Computed values

Within DFT-PBEsol, Cs4Br2IClF4 (space group Amm2) is found to have a calculated minimum direct band gap of 2.543 eV.

ZnTeO4 (space group P2/c) (+3.6% biaxial strain in the (010) plane) was studied in optB88-vdW, where its calculated minimum direct band gap equals 0.924 eV.

Na2Li2CaBi2(11-20) (space group R-3m) (12.3 Å film) was studied in DFT (LDA), where its calculated minimum direct band gap equals 0.468 eV.

Within DFT-HSE06, Ge6SnTe8 (space group R-3) is found to have a calculated minimum direct band gap of 0.499 eV.

Zn5S3Te2 (space group C2) (-1.5% uniaxial strain along [010]) was studied in DFT-PBEsol, where its calculated minimum direct band gap equals 1.511 eV.

KN3 (space group R-3m) was studied in evGW0@r²SCAN, where its calculated minimum direct band gap equals 7.708 eV.

Ba4PbBr10 (space group I4/m) was studied in PBE0, where its calculated minimum direct band gap equals 5.506 eV.

Cd4SSeTe2 (space group I-42m) (on the lattice of Hg4SSeTe2) was studied in HSE12+SOC, where its calculated minimum direct band gap equals 1.324 eV.

BiSeBr (space group P21/m) (+2.25% shear strain between [010] and [100]) was studied in B3LYP, where its calculated minimum direct band gap equals 2.674 eV. As measured, BiSeBr (Pnma) has a smallest direct gap of 1.54 eV (film, room-temperature photoluminescence peak).

Within DFT-HSE06, r-BN (space group R3m) (+2% uniaxial strain along [11-20]) is found to have a calculated minimum direct band gap of 6.062 eV. When BN (hexagonal (layered), P63/mmc) is measured, the smallest direct gap is 6.42 eV (film, 300 K, photocurrent excitation spectroscopy).

Within DFT-HSE06, CdInGaSe2Te2 (space group C2) (at 2 GPa) is found to have a calculated minimum direct band gap of 1.855 eV.

Within TPSSh, Na3Ba3P2Bi (space group P-62m) (at 3 GPa) is found to have a calculated minimum direct band gap of 1.273 eV.

Mo3S2Se4 (space group P3m1) was studied in DD-r²SCANH, where its calculated minimum direct band gap equals 1.105 eV.

Ca2AlGeP (space group P21/m) was studied in DFT-HSE06, where its calculated minimum direct band gap equals 0.442 eV and its directionally averaged hole effective mass (harmonic mean) equals 0.230 mₑ.

C14H24Sn2 (space group C2/m) was studied in HSE06+D3, where its calculated minimum direct band gap equals 5.778 eV and its directionally averaged hole effective mass (harmonic mean) equals 2.603 mₑ.

Within DD-PBE0, Sr4SbPBr2 (space group I-4m2) is found to have a calculated minimum direct band gap of 2.214 eV.

Within DD-RSH-CAM, Ba2CaSeO6 (space group Fm-3m) (on the lattice of Ba2SrSeO6) is found to have a calculated minimum direct band gap of 5.451 eV.

Cs2HgSiSe4 (space group I-4) was studied in DFT-HSE06, where its calculated minimum direct band gap equals 2.428 eV.

Within r²SCANh, Al2NP (space group P3m1) (-1% biaxial strain in the (0001) plane) is found to have a calculated minimum direct band gap of 0.611 eV.

Within optB88-vdW, Pb3HgS3Se (space group R3m) is found to have a calculated minimum direct band gap of 0.726 eV.

Within DFT-HSE06, Sn2Ge5Se3Te4 (space group Cm) (+1% biaxial strain in the (100) plane) is found to have a calculated minimum direct band gap of 0.270 eV.

Ga4AlP5 (space group I-4m2) was studied in DD-r²SCANH, where its calculated minimum direct band gap equals 2.391 eV.

CsAlSe2(110) (space group Ama2) (8.3 Å film) was studied in DFT-PBEsol, where its calculated minimum direct band gap equals 2.308 eV.

BeZnSe2(010) (space group Pmn21) (7.6 Å film) was studied in r²SCAN+rVV10, where its calculated minimum direct band gap equals 3.071 eV.